Ba8Ni6N7 [C2/c], (11-1) surface, ending in half a plane of Ba over BaNi and N, from the bulk band edges by HSE → surface ionization potential 2.83 eV
monoclinic Cu2SiTe3 [Cc, No. 9], (010) slab, CuSiTe2 termination above Cu2Te2, from the bulk band edges by HSE → surface ionization potential 4.92 eV
monoclinic C3H8N2S2 [P2_1/c, No. 14] by r2SCAN+rVV10 → average volume per atom 9.9 Å³ per atom; vs expt.: volume = 10.41 Å³/atom (293 K, diffraction)
monoclinic ZrCo3As2 [C2/m, No. 12] by r²SCAN → volume magnetization μ0M 0.12 T, spin polarization P at the Fermi energy 27 %
tetragonal Ta2AuAl [P4/mmm, No. 123] by HSE → lowest zone-center optical phonon frequency (negative if imaginary) 90.00 1/cm
tetragonal TiAuIn2 [P4/mmm, No. 123], under uniaxial strain of -3.6% in the [001] direction by optB88-vdW → lowest zone-center optical phonon frequency (negative if imaginary) 47.66 1/cm
scheelite-type lutetium vanadate, interstitial O, optimal growth conditions for forming the defect by r2SCAN with HSE06 band edges → defect formation enthalpy with the Fermi energy at midgap 3.11 eV
Ba3W2O9 [R-3c], interstitial H by DD-RSH-CAM → charge-state transition level (+1/−1) referenced to the VBM 5.05 eV, charge-state transition level (+1/−1) under the CBM 1.41 eV